Ca₂SrBaO₂Se₂ (space group No. 156), lattice parameters set to BaSrCa₂O₂S₂ values by hybrid DFT (HSE06) => calculated band gap 3.8 eV
C₁₆H₁₆O₅S (space group No. 2) by hybrid DFT (HSE06) => calculated band gap 3.8 eV
NbTaCN (space group No. 164), lattice parameters set to TaMoCN values by rSCAN => calculated band gap 0.0 eV
rock salt lanthanum monoantimonide (space group No. 225) by B3LYP => calculated band gap 0.4 eV; vs experimental value: band gap = 0 eV (NaCl type, a metal, no gap)
LaTa2O5N (space group P21) by G0W0 with spin-orbit coupling => calculated band gap 4.0 eV
NpCs₂F₆ (space group No. 164) by DFT (r2SCAN) => calculated band gap 2.0 eV
GaBe₂AgSe₄ (space group No. 121) by DFT (r2SCAN) => calculated band gap 2.2 eV
BiSbSSeTe (space group No. 6) by evGW0@r2SCAN => calculated band gap 0.6 eV
RuBaSbO₆ (space group No. 149) by hybrid DFT (HSE06) => calculated band gap 2.5 eV
Fe3Co2PtNi6 (space group Pm) by SCAN => calculated band gap 0.0 eV
Zr₂MnCaN₄ (space group No. 63) by hybrid DFT (HSE06) => calculated band gap 0.4 eV
ordered Mg₀.₅Zn₀.₅Te (space group No. 122) by GW (G0W0@r2SCAN) => calculated band gap 3.3 eV
ordered Sr₀.₂₅Ca₀.₇₅Pd (space group No. 123) by DFT (r2SCAN) => calculated band gap 0.0 eV
gallium mononitride (GaN), based on the r2SCAN crystal structure by r2SCAN0 => calculated band gap 4.2 eV; vs experimental value: band gap = 3.4 eV (wurtzite, optical)
low-temperature WLa₂O₆ by hybrid DFT (HSE06) => calculated band gap 4.8 eV
alpha-AgGaO2 (space group R-3m) by mTASK => calculated band gap 1.5 eV; vs experimental value: band gap = 2.38 eV (α, delafossite)
SmBr2F (space group R3m) by hybrid DFT (HSE06) (remark: 4f levels left out) => calculated band gap 4.8 eV
Ru₃Pt₃Hf₂ (space group No. 47) by MS0 => calculated band gap 0.0 eV
NiGdO₂ (space group No. 12) by r2SCAN+U => calculated band gap 2.3 eV
MoTa₂O₈ (space group No. 8) by hybrid DFT (HSE06) => calculated band gap 2.5 eV
AgWTaTi (space group No. 99), lattice parameters set to TiTaWRu values by hybrid DFT (HSE06) => calculated band gap 0.0 eV
Ca₀.₈₇₅Sr₀.₁₂₅SnO₃ (space group No. 62), random substitutional alloy by hybrid DFT (HSE06) => calculated band gap 4.1 eV
LaNp4O12 (space group C2/m) by hybrid DFT (HSE06) => calculated band gap 2.0 eV
AcPtPuO6 (space group P-31c) by hybrid DFT (HSE06) => calculated band gap 2.6 eV
LiCsTeBr₄Cl₂ (space group No. 5) by hybrid DFT (HSE06) => calculated band gap 3.4 eV
YAg(SO4)2 (space group R-3) by DFT (r2SCAN) => calculated band gap 4.3 eV
trisilver tetroxide (Ag₃O₄), (010)-oriented slab, around 9 Å in thickness by BLYP => calculated band gap 0.0 eV
Li₂RbSbBr₆ (space group No. 148) by DFT (LDA) => calculated band gap 2.8 eV
CaScSe2 (space group P4/nmm) by hybrid DFT (HSE06) => calculated band gap 0.0 eV
ScNaRb₂Br₆ (space group No. 87) by hybrid DFT (HSE06) => calculated band gap 4.7 eV
Co₂Mn (space group No. 12) by DFT (r2SCAN) => calculated band gap 0.0 eV
Sn₂OF₅ (space group No. 12) by GW (G0W0@r2SCAN) => calculated band gap 4.8 eV